Within DD-r2SCANH, C substituting for N in H6AsNO4 (I-42d) (1 in 4) (remark: doubtful: the cell's symmetry or starting geometry may have kept it from a lower structure) is found to have a calculated widest gap in the density of states around EF of 5.852 eV, a calculated E_gap (HOMO-LUMO) of 0.000 eV and a largest local magnetic moment (spin contribution) of 0.242 μB.

Within TASK, In substituting for Ge in HfGeO4 (I41/amd) (1 in 8) is found to have a calculated widest gap in the density of states around EF of 5.647 eV and a calculated E_gap (HOMO-LUMO) of 0.000 eV.

RaPdO2 (Cmcm) was studied in HSE06 hybrid DFT, where its calculated widest gap in the density of states around EF equals 2.350 eV and its calculated E_gap (HOMO-LUMO) equals 2.350 eV.

Measurements on undoped MgGeO3 (Pbca) find an optical gap of 5.68 eV (polycrystal, 295 K, diffuse reflectance). Within r2SCAN meta-GGA, an In dopant on a Ge site in post-perovskite magnesium metagermanate (16.7% In doping) is found to have a calculated widest gap in the density of states around EF of 3.015 eV and a calculated E_gap (HOMO-LUMO) of 0.000 eV.

Within HSE06 hybrid DFT, Na4HF3 (Pm-3m) is found to have a calculated widest gap in the density of states around EF of 6.797 eV and a calculated E_gap (HOMO-LUMO) of 6.797 eV.

A neutral S vacancy in a sheet of FGaS (48 atoms/cell) was studied in HSE06 hybrid DFT, where its calculated widest gap in the density of states around EF equals 2.888 eV and its calculated E_gap (HOMO-LUMO) equals 2.888 eV.

Within HSE06 hybrid DFT, ordered In0.375Ga0.625P (Amm2, No. 38) is found to have a calculated widest gap in the density of states around EF of 1.955 eV and a calculated E_gap (HOMO-LUMO) of 1.955 eV.

In experiments on Ba2MgSi2O7 (phase not stated), the band gap is 7.44 eV (approximate, host of Eu-doped phosphor, photoluminescence excitation). Ba2MgSi2O7 (C2/c) was studied in HSE06 hybrid DFT, where its calculated widest gap in the density of states around EF equals 6.251 eV and its calculated E_gap (HOMO-LUMO) equals 6.251 eV.

A neutral Se vacancy (site 2 of 4) in SSe2 (P1, No. 1) (36 atoms/cell) was studied in DD-r2SCANH, where its calculated widest gap in the density of states around EF equals 2.323 eV and its calculated E_gap (HOMO-LUMO) equals 2.323 eV.

ordered Hf0.8Zr0.2SSe (Cm, No. 8) was studied in HSE06+D3(BJ), where its calculated widest gap in the density of states around EF equals 1.199 eV and its calculated E_gap (HOMO-LUMO) equals 1.199 eV.

Within vdW-DF2, Ba3Cu2Rb2S10Sb2 (P-1, No. 2) is found to have a calculated widest gap in the density of states around EF of 1.484 eV and a calculated E_gap (HOMO-LUMO) of 1.484 eV.

Within DD-RSH-CAM, a neutral O vacancy in BaMnO6W (P312, No. 149) (27 atoms/cell) is found to have a calculated widest gap in the density of states around EF of 4.812 eV, a calculated E_gap (HOMO-LUMO) of 4.812 eV, a total spin magnetic moment of the cell of 11 μB and a largest local magnetic moment (spin contribution) of 3.862 μB.